Calculations on C$_2$Cr$_2$La in I4/mmm with r2SCAN meta-GGA (remark: The state that began with all its spins parallel has moments of quite other sizes, and lies 66 meV per spin above this order in r2SCAN, which is far less than in the model. So its spins don't follow the model, and none of these values can be relied on) yield a Neel temperature of 768 K, a mean field temperature of 1030 K, a magnon bandwidth of 608 meV, a fastest magnon speed of 120 km/s and a slowest magnon speed of 77 km/s.
Calculations on Fe$_2$Na$_3$O$_6$Sb in C2/m with r2SCAN+U yield a Neel temperature of 9.0 K, a mean field temperature of 27 K, a Curie Weiss temperature of 12 K, a magnon bandwidth of 5.8 meV, a fastest magnon speed of 0.64 km/s and a slowest magnon speed of 0.12 km/s.
Calculations on tellurohauchecornite (BiNi$_9$S$_8$Te) with r2SCAN meta-GGA (remark: With all its spins parallel, the crystal lies 4.4 meV per spin above this order in r2SCAN, which is far less than in the model. So its spins don't follow the model, and none of these values can be relied on) yield a Neel temperature of 137 K, a mean field temperature of 185 K, a Curie Weiss temperature of -158 K, a magnon bandwidth of 209 meV and a fastest magnon speed of 72 km/s.
Calculations on perovskite F$_3$MnRb in Pm$\bar{3}$m with r2SCAN+U yield a Neel temperature of 76 K, a mean field temperature of 106 K, a Curie Weiss temperature of -116 K, a magnon bandwidth of 11 meV and a fastest magnon speed of 4.1 km/s. When it is measured, the Néel temperature is 83.05 K and the Curie-Weiss temperature is -119 K (cubic perovskite).
Calculations on CrNa$_2$Se$_6$Zr$_2$ in C2/m with r2SCAN meta-GGA yield a Neel temperature of 11 K, a mean field temperature of 19 K and a Curie Weiss temperature of 0.58 K.
With r2SCAN meta-GGA, we obtain for CaY2IrO6 in P21/c a Neel temperature of 1.9 K, a mean field temperature of 6.0 K, a Curie Weiss temperature of -4.1 K, a magnon bandwidth of 4.4 meV and a fastest magnon speed of 2.4 km/s.
Calculations on Ga$_2$NiO$_6$Sn in R3 with r2SCAN+U yield a Neel temperature of 2.1 K, a mean field temperature of 3.2 K, a Curie Weiss temperature of -1.2 K, a magnon bandwidth of 1.2 meV, a fastest magnon speed of 0.40 km/s and a slowest magnon speed of 0.14 km/s.
Calculations on ClCs$_2$I$_5$Tc in I4mm with r2SCAN+rVV10 yield a Neel temperature of 11 K, a mean field temperature of 28 K, a Curie Weiss temperature of -58 K, a magnon bandwidth of 7.4 meV and a fastest magnon speed of 6.3 km/s.
Calculations on Na4LiNi5O10 in C2/m with r2SCAN+U yield a Neel temperature of 28 K, a mean field temperature of 45 K, a Curie Weiss temperature of 11 K, a magnon bandwidth of 49 meV, a fastest magnon speed of 4.6 km/s and a slowest magnon speed of 2.1 km/s.
With r2SCAN+U, we obtain for pyroxene Ge$_2$LiO$_6$V a Neel temperature of 19 K, a mean field temperature of 46 K, a Curie Weiss temperature of -43 K, a magnon bandwidth of 12 meV, a fastest magnon speed of 4.5 km/s and a slowest magnon speed of 2.5 km/s. As measured, it has a Néel temperature of 24.4 K (by nuclear magnetic resonance, on a single crystal).
Calculations on Cu$_3$O$_6$V in Cmc2$_1$ with r2SCAN meta-GGA yield a Neel temperature of 23 K, a mean field temperature of 40 K, a Curie Weiss temperature of 14 K, a magnon bandwidth of 40 meV, a fastest magnon speed of 6.4 km/s and a slowest magnon speed of 3.3 km/s.
With r2SCAN meta-GGA, we obtain for CaFe$_2$Si$_3$ in Cmcm a Neel temperature of 538 K, a mean field temperature of 1070 K, a Curie Weiss temperature of 690 K, a magnon bandwidth of 757 meV, a fastest magnon speed of 63 km/s and a slowest magnon speed of 27 km/s.
With r2SCAN meta-GGA, we obtain for CaO$_4$Ru in I4$_1$/amd a Neel temperature of 40 K, a mean field temperature of 78 K and a Curie Weiss temperature of -89 K.
With r2SCAN+U, we obtain for Rb3Co(NO3)Cl4 in Pnma a Neel temperature of 0.93 K, a mean field temperature of 1.3 K, a Curie Weiss temperature of -0.91 K, a magnon bandwidth of 0.26 meV, a fastest magnon speed of 0.15 km/s and a slowest magnon speed of 0.08 km/s.
With r2SCAN meta-GGA, we obtain for PdRhF6 in P21/c a Neel temperature of 45 K, a mean field temperature of 62 K, a Curie Weiss temperature of 24 K, a magnon bandwidth of 56 meV, a fastest magnon speed of 17 km/s and a slowest magnon speed of 5.6 km/s.
Calculations on SrAgZnF6 in C2/c with r2SCAN meta-GGA yield a Neel temperature of 1.1 K, a mean field temperature of 1.7 K, a Curie Weiss temperature of 1.4 K, a magnon bandwidth of 1.4 meV, a fastest magnon speed of 0.17 km/s and a slowest magnon speed of 0.05 km/s.
Calculations on Ca$_2$MnN$_3$ in C2/c with r2SCAN meta-GGA yield a Neel temperature of 60 K, a mean field temperature of 181 K, a Curie Weiss temperature of -181 K, a magnon bandwidth of 48 meV and a fastest magnon speed of 19 km/s.
With r2SCAN meta-GGA, we obtain for CuInMnSe$_3$ in Cm a Neel temperature of 33 K, a mean field temperature of 142 K, a Curie Weiss temperature of -162 K, a magnon bandwidth of 16 meV and a fastest magnon speed of 9.6 km/s.
Calculations on F$_4$MgNi in I4$_1$md with r2SCAN+U yield a Neel temperature of 15 K, a mean field temperature of 28 K, a Curie Weiss temperature of -37 K, a magnon bandwidth of 7.6 meV, a fastest magnon speed of 2.4 km/s and a slowest magnon speed of 1.3 km/s.
Calculations on Ag$_2$O$_{10}$P$_2$U in C2/m with r2SCAN meta-GGA yield a Neel temperature of 82 K, a mean field temperature of 204 K, a Curie Weiss temperature of -209 K, a magnon bandwidth of 122 meV and a fastest magnon speed of 64 km/s.
Calculations on F$_{11}$Hf$_2$LiV in C2/m with r2SCAN+U yield a Neel temperature of 1.4 K, a mean field temperature of 2.7 K, a Curie Weiss temperature of -3.0 K, a magnon bandwidth of 0.49 meV, a fastest magnon speed of 0.33 km/s and a slowest magnon speed of 0.07 km/s.
Calculations on HfMoO$_6$Sn in P4$_2$nm with r2SCAN meta-GGA yield a Neel temperature of 58 K, a mean field temperature of 79 K, a Curie Weiss temperature of -107 K, a magnon bandwidth of 22 meV and a fastest magnon speed of 11 km/s.
Calculations on BaNi$_2$O$_8$V$_2$ in R$\bar{3}$ with r2SCAN+U yield a Neel temperature of 30 K, a mean field temperature of 89 K, a Curie Weiss temperature of -96 K, a magnon bandwidth of 23 meV, a fastest magnon speed of 6.7 km/s and a slowest magnon speed of 0.41 km/s. As measured, it has a Néel temperature of 48 K (for Ni, of the Ni moments, on a single crystal).
Calculations on Ca$_2$O$_6$ScW in C2/m with r2SCAN+U yield a Neel temperature of 24 K, a mean field temperature of 63 K, a Curie Weiss temperature of -65 K, a magnon bandwidth of 33 meV and a fastest magnon speed of 23 km/s.